Computed values

Compound & Symmetry & observed & Functional & Result \\
\hline
rhombohedral CsNaV2Br8 & R-3 & - & r²SCAN+U+rVV10 & magnetization 0.12 T \\
cubic Sr2PtScO6 & Fm-3m & - & DFT-r2SCAN & magnetization 0.087 T; Fermi-level spin polarization -45 % \\
tetragonal MnAuAl & P4/mmm & - & DFT-r2SCAN & magnetization 0.93 T; Fermi-level spin polarization -19 % \\
Li3PuS3 & R-3 & - & DFT-r2SCAN & magnetization 0.41 T \\
monoclinic Fe3O2F4 & Pm & - & r²SCAN+U & magnetization 0.11 T \\
orthorhombic NiPd14Sb & Amm2 & - & DFT-r2SCAN & magnetization 0.17 T; Fermi-level spin polarization -48 % \\
orthorhombic Mn5Fe5Si6 & Amm2 & - & DFT-r2SCAN & magnetization 1.44 T; Fermi-level spin polarization -40 % \\
rhombohedral KCeSe2 & R-3m & saturation moment per atom = 0.25 μB (in a saturating field, in the basal plane, 0.42 K, isothermal magnetization) & r²SCAN+rVV10 & magnetization 0.094 T \\